Calculated properties

KIO2F2 (potassium difluoroiodate) [Pca2_1, no. 29] by r2SCAN -> ε(0) 6.2
CaSc2O4 (calcium scandate) [Pnma, no. 62] by r2SCAN0 -> ε(0) 17.6
Al2Ga2InAs5 [Cm, no. 8] by r2SCAN (remark: doubtful) -> ε(0) 12.4
RuLa2NaO6 [P2_1/c, no. 14] by r2SCAN and HSE06 -> ε(0) 21.1
Pt3Ta2S8 [Pbam, no. 55] by r2SCAN -> ε(0) 12.5
V2NbTaO6 [R3, no. 146] by r2SCAN+U and HSE06 -> ε(0) 18.6
Rh2NiF12 [P-1, no. 2] by r2SCAN+U+rVV10 and HSE06 -> ε(0) 4.9
Cr2MnTeO8 [Cmmm, no. 65] by r2SCAN+U and HSE06 -> ε(0) 12.8
triple perovskite barium nickel niobate by r2SCAN+U and HSE06 -> ε(0) 34.2 [expt.: static permittivity = 31.2 (polycrystal, microwave permittivity)]
scheelite-type NaIO4 [I41/a] by PBE+D3 -> ε(0) 8.7 [expt.: static permittivity = 6.3 (scheelite structure, polycrystal, 298 K)]
NbTaSr2F14 [Pm, no. 6], +0.75% (001) biaxial strain by r2SCAN -> ε(0) 8.7
In2TiO5 (indium titanate) [Cmcm, no. 63] by r2SCAN -> ε(0) 20.8